DFT results

* cubic Al2PdRu in Fm-3m: r²SCAN-L V/N 14 Å³ per atom
* monoclinic BiO3Sc in Cc: GGA-PBEsol V/N 13 Å³ per atom; vs experiment: BiO3Sc (C2): volume = 13.73 Å³/atom (diffraction)
* cubic AgAuGaMg in F-43m: r²SCAN imaginary dielectric function ε2 (interband only) at 3 eV 12, imaginary dielectric function ε2 (interband only) at 5 eV 2.8
* monoclinic B2MnO6Sr2 in C2/m, temperature: 300 K: r²SCAN+U frequency below which phonons contribute 50% of κL in 100 nm grains 78 1/cm, frequency below which phonons contribute 90% of κL in 100 nm grains 242 1/cm
* monoclinic Al4As6BGa in Cm: GAM V/N 22 Å³ per atom
* Nb0.722Ta0.278S3 in P21/m, random alloy: r²SCAN+rVV10 energy of mixing -2.7 meV per atom, interaction parameter of mixing Ω_mix -0.053 eV per shared site, density 4.71 g/cc, excess volume over the linear Vegard interpolation between end members 0.1 %
* glassy antimony-selenium (59 at.% Sb and 41 at.% Se): r²SCAN with HSE06's shift (remark: a learned potential made the glass) refractive index (1550 nm) 4.495
* tetragonal In2SSn in I-42d, temperature: 300 K: r²SCAN+rVV10 cubic anharmonicity of the forces at classical thermal amplitudes as a percentage of the harmonic term 21, four-phonon scattering as a percentage of all scattering of heat-carrying phonons 22, percentage contribution of tunneling to thermal conductivity 2